Computed values

DFT-HSE06 predicts that vanadium replacing silicon in 4H-SiC (Wyck. 2a, frac. coords. 0 0 0) has a (+/0) donor level above the valence band of 1.07 eV, a (+/0) donor level below the conduction band of 2.07 eV, a (0/-) acceptor level above the valence band of 1.93 eV and a (0/-) acceptor level below the conduction band of 1.21 eV. In the lab, SiC (4H, P63mc) shows a defect level above the valence band of 1.4 eV (for V, donor), a defect level below the conduction band of 1.6 eV (for V, deep donor, substitutional), a defect level below the conduction band of 0.9 eV (for V, acceptor, V1/V2 centre, DLTS) and a defect level below the conduction band of 0.9 eV (for V, acceptor, V4+/V3+, V1/V2 level, DLTS).
DFT-r2SCAN gives germanium replacing aluminum in amorphous Al₅₀N₅₀ (at.%) (avg. over sites) (remark: the same calculation in HSE06 failed its lab check in oxides; a learned potential made the glass) a (+/0) donor level above the valence band of 1.67 eV, a (0/-) acceptor level above the valence band of 1.44 eV and a (+/-) transition level above the valence band of 1.56 eV.
DFT-r2SCAN gives Tm₂OS₂ in P2₁/c (remark: 4f levels left out) an E_above_hull of 19 meV/atom and a mass per unit volume of 7.57 g cm⁻³.
DFT-r2SCAN predicts that rhombohedral KNbO₃ has a heat of formation of -2.78 eV/atom. When KNbO3 (orthorhombic perovskite, Amm2) is measured, the formation enthalpy is -1336 kJ/mol (powder, 298 K, oxide melt solution calorimetry with thermochemical cycle).